DFT results

Ba3(O2)4 [P2_1/m, No. 11], pH: 7 by a Pourbaix diagram (r2SCAN, with tabulated energies of ions and oxides) => Pourbaix decomposition energy at pH 7 and 1.23 V 0.55 eV per atom, fraction of non-O, non-H atoms dissolved or released as gas at pH 7 and 1.23 V 100 %, volume of oxygen-bearing solid decomposition products relative to the original volume at 1.23 V and pH 7 0.0
indium aluminum oxide (In3AlO6) [R-3, No. 148], pH: 7 by a Pourbaix diagram (r2SCAN, with tabulated energies of ions and oxides) => Pourbaix decomposition energy at pH 7 and 1.23 V 0.06 eV per atom, fraction of non-O, non-H atoms dissolved or released as gas at pH 7 and 1.23 V 0.00 %, volume of oxygen-bearing solid decomposition products relative to the original volume at 1.23 V and pH 7 2.0